Simulation summary

CaIr₂Si₂ (I4/mmm) was studied in DFT (r2SCAN), where its imaginary part of the interband dielectric function at 3 eV equals 7.3 and its imaginary part of the interband dielectric function at 5 eV equals 7.2.

Within DFT (r2SCAN), YMnCo₄ (F4̄3m) is found to have a number of electrons in occupied 4d states per Y atom of 2.6, a centre of gravity of the occupied Y 4d states with respect to the Fermi energy of -2.71 eV, a number of electrons in occupied 3d states per Mn atom of 5.6, a centre of gravity of the occupied Mn 3d states with respect to the Fermi energy of -2.88 eV, a number of electrons in occupied 3d states per Co atom of 7.8 and a centre of gravity of the occupied Co 3d states with respect to the Fermi energy of -2.66 eV.

Within DFT (r2SCAN), CoNi₆Sn (P6̄m2) is found to have a V_zz(Co) of -1.25 ×10²¹ V/m², an asymmetry parameter η of the Co EFG tensor of 0.00, a magnitude of the Co quadrupole coupling constant of 12.7 MHz, a Co NQR frequency ν_NQR (highest line) of 2.72 MHz, a V_zz(Sn) of 1.50 ×10²¹ V/m² and an asymmetry parameter η of the Sn EFG tensor of 0.00.

Within r2SCAN+U, Ni₂Mn₃Nb(PO₄)₆ (P1) is found to have a net spin moment of 0.1 μB/atom.

Within DFT (r2SCAN), CoRu (Pmma) is found to have a C44 of 157 GPa, a C55 of 107 GPa and a C66 of 121 GPa.

Within DFT (PBEsol), K₂MgBrClI₂ (Immm) is found to have a minimum optical phonon frequency ω_min at the Γ point (imaginary modes negative) of 36.46 cm⁻¹, an average high-frequency dielectric constant of 3.254 and an orientationally averaged refractive index in the long-wavelength limit of 1.804.

MgH₄S₂I₂ (Cmm2) was studied in hybrid DFT (HSE06), where its theoretical smallest valence-to-conduction band separation at the same k-point equals 4.76 eV, its theoretical band gap including spin-orbit coupling equals 4.55 eV and its theoretical lowest direct bandgap including spin-orbit interaction equals 4.57 eV.

Td-tungsten telluride was studied in rev-vdW-DF2, where its theoretical E_gap equals 0.0 eV. In experiments on WTe2 (Pmn21), the band gap is 0.07 eV (nanostructure, 1 layer, micro-focus laser ARPES at 30-40 K).